## RbAlPH (space group P6_3mc)
HSE06 results
calculated energy gap: 3.01 eV

## BiO2 (space group C2/c)
r2SCAN results
calculated energy gap: 1.63 eV
experiment: optical gap 2.0 eV (at an unstated temperature)

## AgNO3 (space group R3c)
HSE06 results
calculated energy gap: 3.58 eV

## Ba2CeYTi2N6 (space group Cc)
HSE06 results
calculated energy gap: 2.07 eV

## LiC2O2 (space group C2/m)
r2SCAN results
calculated energy gap: 2.57 eV

## Li2Be2S3 (space group R-3m)
HSE06+D3 results
calculated energy gap: 3.80 eV

## RbCaBr3 (space group Pnma)
r2SCAN+rVV10 results
calculated energy gap: 5.39 eV

## Mg2HgCdS4 (space group I-42m)
r2SCAN results
calculated energy gap: 2.03 eV

## Fe2Pd6Ge (space group Fmmm)
HSE06 results
calculated energy gap: 0.00 eV

## Hf3VC4 (space group I4/mmm)
WC results
calculated energy gap: 0.00 eV

## La2CuGe3 (space group Fmmm)
r2SCAN results
calculated energy gap: 0.00 eV

## Na2YLiI5Br (space group P1)
revM06 results
calculated energy gap: 6.11 eV

## Mg2PtPd (space group P4/mmm)
HSE06 results
calculated energy gap: 0.00 eV

## Mg4Co8Si16O39(OCN)F9 (space group P1)
r2SCAN+U+rVV10 results
calculated energy gap: 3.58 eV

## ZrRhPdAu (space group Pmmm)
r2SCAN results
calculated energy gap: 0.00 eV

## Mn2Se3 (space group C2/m)
r2SCAN results
calculated energy gap: 0.00 eV